Calculated properties

zircon-type ScAsO4 [I41/amd] / r2SCAN + SOC / hole-band spin splitting: 0.00 meV / VB spin-splitting coefficient α: 0.00 eV Å / conduction band spin-splitting energy: 0.00 meV / SOC-induced spin-splitting parameter α (conduction band): 0.00 eV Å
C₄H₁₀N₄S₂ [P2₁/c, No. 14] / r2SCAN + SOC / r²SCAN energy gap with spin-orbit interaction: 4.90 eV
La2Pd3ZnGa4 [P-4m2] / r²SCAN / interband contribution to ε_2 at 3 eV: 6.8 / interband contribution to ε_2 at 5 eV: 6.8
CrCuRh₂ [P4/mmm, No. 123] / r²SCAN / shortest Cr–Rh bond length: 2.61 Å / shortest Rh–Cu bond length: 2.63 Å
Hf₂S₆V [R3̄, No. 148], +1.5% equibiaxial strain in (0001) / rev-vdW-DF2 / cell length a: 6.154 Å / c-axis lattice parameter: 17.05 Å / crystallographic density D_x: 5.349 g cm⁻³ / mean nearest-neighbour distance: 2.446 Å / shortest bond length from V to its first coordination sphere: 2.420 Å / d_max from V to its first coordination shell: 2.420 Å
Ba2LuInSe5 [Cmc21] / r2SCAN+rVV10 / Pugh's ratio B/G: 1.74 / compressional wave velocity: 3.47 km s⁻¹ / S-wave velocity V_S: 1.98 km s⁻¹ / mean sound speed: 2.20 km s⁻¹ / Θ_D: 213 K / amorphous limit of the lattice thermal conductivity: 0.44 W/(m K)
PdAu4In [C2/m] / r²SCAN / zz component of the Pd electric-field-gradient tensor in its principal axis system: 4.84 ×10²¹ V/m² / magnitude of the Pd quadrupole coupling constant: 77.2 MHz / highest-frequency Pd NQR line: 23.1 MHz / zz component of the In electric-field-gradient tensor in its principal axis system: -4.11 ×10²¹ V/m² / In quadrupolar asymmetry parameter η_Q: 0.19
AlCuLa₂S₅ [Cmc2₁, No. 36] / r2SCAN + SOC / intrinsic Seebeck coefficient along the a axis at 900 K: -295 μV/K / intrinsic S_bb(900 K): 298 μV/K / S_c (undoped, 900 K): -685 μV/K
Ge₂LaMgRh [I4̄m2, No. 119] / r²SCAN / number of 5d electrons per lanthanum atom in filled states: 2.2 / centroid of the occupied La 5d PDOS (E_F = 0): -2.26 eV / number of 4f electrons per lanthanum atom in filled states: 0.2 / centroid of the occupied La 4f PDOS (E_F = 0): -1.67 eV / number of 4d electrons per rhodium atom in filled states: 8.5 / centroid of the occupied Rh 4d PDOS (E_F = 0): -2.09 eV
B₄NiZr [Pbam, No. 55] / r²SCAN / ρλ figure of merit along the worst transport axis: 23.4 ×10⁻¹⁶ Ω m²
BHf₄Te₅ [C2/m, No. 12] / r2SCAN+rVV10 / absorption cross section per particle volume (C_abs/V) for a small sphere immersed in water, 400 to 700 nm: 15 μm²/μm³ / absorption cross section per particle volume (C_abs/V) for a small sphere immersed in water, 700 to 1350 nm: 6.8 μm²/μm³
BiO₆ScTa [P4₂nm, No. 102] / r²SCAN / crystallographic density D_x: 7.58 g cm⁻³
Gd₇Rh₁₇ [P4̄3m, No. 215] / r²SCAN / maximum magnetic moment on an individual atom: 7.11 Bohr magnetons / saturation magnetization: 1.32 T / unsigned degree of spin polarisation at E_F: 20 %
AgCuP₂Sr₂ [P6̄m2, No. 187] / r²SCAN / VB1–VB2 splitting: 0.00 eV
La₃NOTe₂ [Pnma, No. 62] / r2SCAN+rVV10 / conduction-band effective mass: 0.95 m_e
CuGeNO [Pmc21], (010) surface, 13.5 Å film / HSE06 / computed smallest direct gap: 2.773 eV
BaHg4F12 [Im-3m] / r²SCAN / reflection dip wavelength λ_dip: 530 nm / reflectance at the dip: 0.0 %
DyGe₂Ni [Cmcm, No. 63] / r²SCAN / mean atoms-in-molecules (AIM) charge on Dy: 1.62 e / mean atoms-in-molecules (AIM) charge on Ni: -0.58 e / mean atoms-in-molecules (AIM) charge on Ge: -0.52 e
GdBiO3 [Pnma] / r²SCAN / shear modulus of elasticity: 52 GPa / modulus of elasticity: 135 GPa
SrPd5Ge3 [Cmcm] / r²SCAN / real permittivity ε′ at 633 nm: -4.5 / optical dielectric constant (imaginary part, 633 nm): 16
MnP-type GePt, -1.5% equibiaxial strain in (001) / PET-OMat-S (machine-learned potential) / cell volume per atom: 16.6 Å^3/atom; vs measured: unstrained GePt (Pnma): volume 16.14 Å³/atom (diffraction)
IrNi₃Sc₂Sn₄ [P4̄m2, No. 115] / r²SCAN / spin contribution to the total magnetic moment with SOC: 0.48 μB per formula unit
Ac₂BrNS [C2/m, No. 12] / r2SCAN+rVV10 / mean atoms-in-molecules (AIM) charge on Ac: 2.02 e / mean atoms-in-molecules (AIM) charge on N: -1.87 e / mean atoms-in-molecules (AIM) charge on S: -1.39 e / mean atoms-in-molecules (AIM) charge on Br: -0.79 e
CCuNa₂O₇P [P2₁/m, No. 11] / r²SCAN / valence-band separation E_v1 − E_v2 within the VBM spin channel: 0.00 eV
GaNi₂S₃ [Cc, No. 9], neutral sulfur-on-nickel antisite defect (SNi) (site 1 of 2), 36-site supercell, all Δμ = 0 relative to the elemental phases / rMS-RPBEl (remark: doubtful: it includes the strain energy of another functional's geometry) / defect formation energy: 1.92 eV
AsGa₂In₂P₂Sb [P4̄, No. 81], (2,2) superlattice / HSE06 / crystallographic density D_x: 5.113 g cm⁻³ / mean nearest-neighbour distance: 2.492 Å / cell length a: 5.879 Å / c-axis lattice parameter: 11.79 Å / average bond length from In to its 4 closest atoms: 2.615 Å / average bond length from Ga to its 4 closest atoms: 2.491 Å
B-O₅Ta₂, tantalum-site iridium (IrTa), under the most favorable growth conditions for the defect / r2SCAN with HSE06 band edges / defect formation energy at the valence band maximum (q = 0): 1.75 eV / defect formation energy at the valence band maximum (q = -1): 4.07 eV / defect formation energy at the valence band maximum (q = -2): 6.84 eV
CuGe₂HfPd [I4̄m2, No. 119] / r²SCAN (remark: without LO-TO splitting) / top zone-centre optical mode: 319 cm-1
amorphous ZrO2, interstitial C / HSE06 (remark: this method failed its lab check; a learned potential made the glass) / standard deviation of the (+2/-4) charge transition level above the VBM across sites: 0.21 eV
CoCrO₃ [R3̄, No. 148] / SOGGA / net spin moment: 0.60 μB/atom
tetragonal F₂HK / PBEsol / cell volume per atom: 13.4 Å^3/atom; vs measured: volume 13.68 Å³/atom (diffraction)
Ga27As26N [F-43m] / r²SCAN / conduction-band effective mass: 0.06 m_e